Calculated properties

| Compound | Space group | System | experiment | Functional | Remark | Basal-plane resistivity due to electron-phonon scattering at 300 K [micro-ohm cm] | Phonon-limited resistivity along the c axis at 300 K [micro-ohm cm] | Total EPC strength λ | Electron mean free path λ (300 K) [nm] |
|---|---|---|---|---|---|---|---|---|---|
| Au | Fm-3m | -2% biaxial strain in the (001) plane | unstrained Au (Fm-3m): resistivity = 2.35 μΩ cm (DC), electron–phonon coupling constant = 0.13 (femtosecond pump-probe reflectivity); unstrained Au (fcc, Fm-3m): resistivity = 2.3 μΩ cm (293 K) | GGA-PBEsol | - | 2.283 | 2.355 | 0.162 | 37.50 |
| hcp Zn | P63/mmc | - | resistivity = 5.83 μΩ cm (hexagonal, in the basal plane), resistivity = 6.1 μΩ cm (single crystal, along c), electron–phonon coupling constant = 0.38 (hcp) | r²SCAN | - | 5.545 | 4.896 | 0.356 | 19.73 |
| D022 TaAl₃ | - | at 6 GPa | TaAl3 (I4/mmm) at ambient pressure: resistivity = 141.9 μΩ cm | r²SCAN | doubtful | 18.88 | 20.37 | 0.092 | 40.50 |
| TaHf2N3 | P-6m2 | on the lattice of TaNb2N3 | - | r²SCAN | - | 30.96 | 59.17 | 0.686 | 3.268 |
| hcp Li | - | -1.5% uniaxial strain along [0001] | unstrained Li (bcc, Im-3m): resistivity = 8.5 μΩ cm, resistivity = 8.55 μΩ cm (273 K); unstrained Li (phase not stated): electron–phonon coupling constant = 0.25 (point-contact (transport-like) lambda, free-electron model, point-contact spectroscopy) | GGA-PBEsol | - | 10.24 | 9.909 | 0.376 | 10.24 |
| rhombohedral sodium titanium sulfide (NaTiS₂) | #166 | - | - | GGA-PBEsol | doubtful | 112.5 | 1049 | 1.055 | 1.179 |
| NiAs-type SnCu | #194 | +2.4% biaxial strain in the (0001) plane | - | GGA-PBEsol | - | 5.845 | 8.050 | 0.376 | 14.52 |
| tetragonal tantalum titanium carbide (TaTiC₂) | #123 | - | - | r²SCAN | - | 15.59 | 14.68 | 0.528 | 6.431 |
| beta-Sn | - | - | resistivity = 9.9 μΩ cm (tetragonal, single crystal, in the basal plane, 293 K), resistivity = 13.3 μΩ cm (tetragonal, along c, 298 K), electron–phonon coupling constant = 0.72 (inversion of superconducting tunnelling spectra) | GGA-PBEsol | - | 8.638 | 14.05 | 0.786 | 9.091 |
| rhombohedral intermetallic RuMo | #166 | - | - | GGA-PBEsol | - | 13.59 | 19.55 | 1.073 | 4.149 |
| cubic Pd | #225 | +1.5% biaxial strain in the (001) plane | unstrained Pd (Fm-3m): resistivity = 10.73 μΩ cm (polycrystal, 298 K); unstrained Pd (fcc, Fm-3m): resistivity = 10.8 μΩ cm (273 K) | GGA-PBEsol | - | 8.300 | 8.745 | 0.358 | 7.291 |
| V | Im-3m | +1.5% uniaxial strain along [001], other dimensions held | unstrained V (Im-3m): resistivity = 19.9 μΩ cm (293 K), electron–phonon coupling constant = 0.6 (empirical, from tunnelling, Tc and specific heat); unstrained V (bcc, Im-3m): resistivity = 20 μΩ cm (298 K) | r²SCAN | doubtful | 31.68 | 32.09 | 1.901 | 1.297 |
| MAX-phase Ti₂CGe | - | at 3 GPa | Ti2CGe (211 MAX phase, P63/mmc) at ambient pressure: resistivity = 30 μΩ cm (300 K) | GGA-PBEsol | - | 14.01 | 16.68 | 0.291 | 9.455 |
| fcc Ir | - | -1.5% biaxial strain in the (001) plane | unstrained Ir (Fm-3m): resistivity = 5.3 μΩ cm (298 K, near room temperature), electron–phonon coupling constant = 0.34 (by McMillan's formula, from Tc and Debye temperature with mu* = 0.13); unstrained Ir (ccp, Fm-3m): resistivity = 4.71 μΩ cm (273 K) | GGA-PBEsol | - | 4.082 | 3.912 | 0.384 | 9.704 |
| TaZrC2 | P4/mmm | - | - | r²SCAN | - | 22.69 | 17.20 | 0.705 | 5.374 |
| shandite Ni₃Sn₂S₂ | - | at 5 GPa | Ni3Sn2S2 (R-3m) at ambient pressure: resistivity = 40 μΩ cm (polycrystal, 98% dense, 300 K, Linseis LSR3-800) | GGA-PBEsol | - | 27.20 | 60.34 | 0.361 | 6.516 |